First-principles data

| formula | space group | functional | remark | result | observed |
|---|---|---|---|---|---|
| FeLuCsSe3 | P21/m, monoclinic | r2SCAN+rVV10 | - | Neel temperature 54 K; mean field temperature 571 K; Curie Weiss temperature 536 K; magnon bandwidth 197 meV | - |
| cubic Laves phase Ru2La | - | r2SCAN | The state that began with all its spins parallel has moments of quite other sizes, and lies 0.56 meV per spin above this order in r2SCAN, which is far less than in the model. So its spins don't follow the model, and none of these values can be relied on | Neel temperature 200 K; mean field temperature 282 K; magnon bandwidth 372 meV | - |
| Ga2CoGeO6 | C2/c, monoclinic | r2SCAN+U | - | Neel temperature 9.8 K; mean field temperature 22 K; Curie Weiss temperature 16 K; magnon bandwidth 7.0 meV; fastest magnon speed 0.54 km/s; slowest magnon speed 0.32 km/s | - |
| NbMnLaCaO6 | Pc, monoclinic | r2SCAN+U | - | Neel temperature 6.9 K; mean field temperature 10 K; Curie Weiss temperature -22 K; magnon bandwidth 1.4 meV; fastest magnon speed 0.96 km/s; slowest magnon speed 0.55 km/s | - |
| K2NaMoO4 | I-4 | r2SCAN+U | - | Neel temperature 1.4 K; mean field temperature 2.8 K; Curie Weiss temperature -4.9 K; magnon bandwidth 1.6 meV; fastest magnon speed 0.99 km/s; slowest magnon speed 0.34 km/s | - |
| MnCaBaS3 | Pnma, orthorhombic | r2SCAN | - | Neel temperature 43 K; mean field temperature 265 K; Curie Weiss temperature -309 K; magnon bandwidth 30 meV; fastest magnon speed 18 km/s | - |
| CrCuS2 | P3m1, trigonal | r2SCAN | - | Neel temperature 144 K; mean field temperature 224 K; Curie Weiss temperature 175 K; magnon bandwidth 56 meV; fastest magnon speed 3.8 km/s | CrCuS2 (R3m): Curie-Weiss temperature -118.5 K (for Cr, from the magnetic susceptibility, on a powder); CrCuS2 (R3m): Néel temperature 39 K |
| FeCuLuBaO5 | P4mm, tetragonal | r2SCAN | - | Neel temperature 434 K; mean field temperature 814 K; Curie Weiss temperature -831 K; magnon bandwidth 467 meV; fastest magnon speed 46 km/s; slowest magnon speed 16 km/s | - |
| Ti4Cu3SrO12 | Im-3, cubic | r2SCAN+U | - | Neel temperature 13 K; mean field temperature 16 K; Curie Weiss temperature -6.6 K; magnon bandwidth 14 meV; fastest magnon speed 3.5 km/s | - |
| CrMn2F6 | P42/mnm, tetragonal | r2SCAN+U | - | Neel temperature 33 K; mean field temperature 50 K; Curie Weiss temperature -39 K; magnon bandwidth 6.1 meV; fastest magnon speed 1.5 km/s; slowest magnon speed 1.0 km/s | - |
| MoWFe2Ba4O12 | C2, monoclinic | r2SCAN+U | - | Neel temperature 44 K; mean field temperature 54 K; Curie Weiss temperature -30 K; magnon bandwidth 10 meV; fastest magnon speed 4.1 km/s; slowest magnon speed 3.1 km/s | - |
| Ga3InZr6 | Cmcm, orthorhombic | r2SCAN | - | Neel temperature 320 K; mean field temperature 390 K; magnon bandwidth 184 meV; fastest magnon speed 52 km/s | - |
| CrRb2F5 | Pnma, orthorhombic | r2SCAN+U | - | Neel temperature 4.2 K; mean field temperature 32 K; Curie Weiss temperature -32 K; magnon bandwidth 5.5 meV; fastest magnon speed 2.4 km/s; slowest magnon speed 0.40 km/s | - |